r2SCAN with HSE06 band edges gives Cr on the Ga site (CrGa) in monoclinic La<sub>2</sub>GaN<sub>3</sub> (C2/c) (remark: further charges may be stable) a (3+/2+) level relative to the valence band maximum of 1.42 eV, a (3+/2+) level's depth below the conduction band minimum of 1.21 eV, a (2+/1+) level relative to the valence band maximum of 1.55 eV, a (2+/1+) level's depth below the conduction band minimum of 1.07 eV, a (1+/0) level relative to the valence band maximum of 2.23 eV and a (1+/0) level's depth below the conduction band minimum of 0.39 eV. hybrid DFT (HSE06) predicts that La on Hf's site next to Sn on Hf's site in monoclinic HfO2 (P21/c) has a (0/1−) level relative to the valence band maximum of 0.97 eV, a (0/1−) level's depth below the conduction band minimum of 4.71 eV, a (1−/3−) level relative to the valence band maximum of 4.71 eV and a (1−/3−) level's depth below the conduction band minimum of 0.97 eV. a hybrid's calculation of manganese's light (HSE06 ΔSCF on r2SCAN+U's structure, scaled to measurement) predicts that monoclinic Mg<sub>3</sub>HgO<sub>2</sub>F<sub>4</sub> (C2/m) has an emission energy E<sub>em</sub> of Mn²⁺ of 1.69 eV. r2SCAN+rVV10 gives orthorhombic Y<sub>2</sub>PtSe<sub>4</sub> (P2<sub>1</sub>2<sub>1</sub>2<sub>1</sub>) a mean atomic volume of 24 Å^3/atom. r2SCAN+rVV10 gives a 2D slab of monoclinic AuTlBr<sub>4</sub> (C2/m) (1 layer) a cleavage energy of 0.2 J/m2. hybrid DFT (HSE06) predicts that tetragonal Ba<sub>5</sub>Sb<sub>2</sub>OSe (P4/mmm) has a calculated bandgap energy of 1.1 eV. r2SCAN+rVV10 gives tetragonal CdSnO<sub>2</sub>Br<sub>2</sub> (P4mm) a mass per unit volume of 6.079 g/cc, an average nearest-neighbor distance ⟨d<sub>NN</sub>⟩ of 2.448 Å, an a of 3.738 Å, a c-axis lattice parameter of 8.270 Å and a mean Cd-site bond distance (CN = 4) of 2.364 Å. r2SCAN+rVV10 gives W3Te4 (R-3) an Im ε<sub>inter</sub> at ħω = 0.5 eV of 39, an Im ε<sub>inter</sub> at ħω = 0.75 eV of 24, an Im ε<sub>inter</sub> at ħω = 1 eV of 10, an Im ε<sub>inter</sub> at ħω = 1.25 eV of 7.3, an Im ε<sub>inter</sub> at ħω = 1.5 eV of 7.6 and an Im ε<sub>inter</sub> at ħω = 2 eV of 11. vdW-DF3-opt2 predicts that K2SO4 (Pnma) (remark: without LO-TO splitting) has an ω<sub>max</sub>(Γ) of 1119 1/cm. Experimentally, it has a highest zone-centre phonon of 1146 cm⁻¹ (powder, Raman). PBE0 gives the vacancy–O complex (V<sub>Si</sub>–O<sub>i</sub>) in β-Si<sub>3</sub>N<sub>4</sub> (P6<sub>3</sub>/m) (remark: v_Si–O_i(-4) may not be converged; the host may rearrange around v_Si–O_i(-5); v_Si–O_i(-5) may not be converged; v_Si–O_i can rearrange into a lower defect) a (4−/5−) level relative to the valence band maximum of 4.50 eV. r2SCAN+U predicts that MnCrSb2O8 (Cmmm) (at 300 K) has a κ<sub>L</sub> of 28 W m-1 K-1, an isotopically pure lattice thermal conductivity of 28 W m-1 K-1, a phonon thermal conductivity κ<sub>ph</sub> in grains of size 100 nm of 16 W m-1 K-1, a thermal diffusivity of the lattice of 10 mm²/s, a C<sub>V</sub>/V of 2.71 MJ/(m³ K) and a heat-capacity-weighted anharmonic linewidth (% of frequency) of 0.91. DFT (r2SCAN) gives orthorhombic SrIrIn<sub>3</sub>Ga (Pmma) a Ga 4s electron count per atom (filled states) of 1.2, an occupied Ga 4s band center relative to the Fermi level of -6.09 eV, a Ga 4p electron count per atom (filled states) of 2.2 and an occupied Ga 4p band center relative to the Fermi level of -3.14 eV. r2SCAN+D3(BJ)-ATM predicts that perovskite-type CdGeO<sub>3</sub> (001) (10.5 Å film) has a calculated bandgap energy of 1.6 eV. DFT (r2SCAN) gives monoclinic Ba<sub>3</sub>Sr<sub>4</sub>Au<sub>2</sub> (C2/m) a calculated energy gap including spin-orbit interaction of 0.00 eV. DFT (r2SCAN) predicts that tetragonal BaAl<sub>4</sub> (I4/mmm) has a formation energy of 0.0 eV per atom. Experiment gives it a formation enthalpy of -28 kcal/mol (298 K). r2SCAN+rVV10 with HSE06 band edges predicts that Te on the As site (TeAs) in orthorhombic RbGe<sub>3</sub>As<sub>3</sub> (Pnma) (site 4c at 0.12 0.25 0.42) (remark: further charges may be stable) has a (1+/1−) level relative to the valence band maximum of 0.85 eV and a (1+/1−) level's depth below the conduction band minimum of 0.37 eV. WC gives tetragonal Sc<sub>2</sub>CrNi<sub>9</sub> (P4/mmm) (remark: doubtful: it includes the strain energy of another functional's geometry) a formation energy of -0.3 eV per atom. r2SCAN+rVV10 predicts that tetragonal TiFeNiSi<sub>2</sub> (I-4m2) has a formation energy of -0.5 eV per atom. DFT (r2SCAN) gives monoclinic Mg<sub>4</sub>PdAu<sub>5</sub> (C2/m) an electric field gradient V<sub>zz</sub> at Pd of -6.48 ×10²¹ V/m², an asymmetry parameter of the electric field gradient at Pd of 0.84, a Pd quadrupolar coupling magnitude of 103 MHz and a Pd NQR frequency ν<sub>NQR</sub> (highest line) of 28.1 MHz. BLYP gives tetragonal SrAl<sub>2</sub>Te<sub>4</sub> (100) (P4/nbm) (12.3 Å film) a surface ionization potential of 5.3 eV. r2SCAN+rVV10 predicts that triclinic C<sub>10</sub>H<sub>26</sub>Cl<sub>2</sub>N<sub>6</sub>NiO<sub>8</sub> (P-1) has an energy above the convex hull of 104 meV per atom, an atomization energy per atom of 4.30 eV per atom and a mass per unit volume of 1.72 g/cc. DFT (r2SCAN) predicts that orthorhombic Pd<sub>2</sub>ZrTe<sub>4</sub> (Cmcm) has a first-neighbor distance r(Pd–Te) of 2.65 Å and a first-neighbor distance r(Zr–Te) of 2.92 Å. DFT (r2SCAN) gives monoclinic Sc<sub>3</sub>Zr<sub>2</sub>TiN<sub>6</sub> (C2/m) a PDOS(E<sub>F</sub>) of scandium 3d orbitals per eV per atom of Sc of 0.25, a PDOS(E<sub>F</sub>) of zirconium 4d orbitals per eV per atom of Zr of 0.40, a PDOS(E<sub>F</sub>) of titanium 3d orbitals per eV per atom of Ti of 1.17 and a PDOS(E<sub>F</sub>) of nitrogen 2p orbitals per eV per atom of N of 0.091. PBE0 gives the F–Ge complex (FO–GeLa) in hexagonal La<sub>2</sub>O<sub>3</sub> (P-3m1) a binding energy E<sub>b</sub> for F<sub>O</sub><sup>•</sup> + Ge<sub>La</sub><sup>•</sup> ⇌ (F<sub>O</sub>–Ge<sub>La</sub>)<sup>••</sup> (isolated defects minus complex) of 0.26 eV, a binding energy E<sub>b</sub> for F<sub>O</sub><sup>•</sup> + Ge<sub>La</sub>′ ⇌ (F<sub>O</sub>–Ge<sub>La</sub>)<sup>×</sup> (isolated defects minus complex) of 0.40 eV and a binding energy E<sub>b</sub> for F<sub>O</sub>′ + Ge<sub>La</sub>′′′ ⇌ (F<sub>O</sub>–Ge<sub>La</sub>)′′′′ (isolated defects minus complex) of 1.74 eV.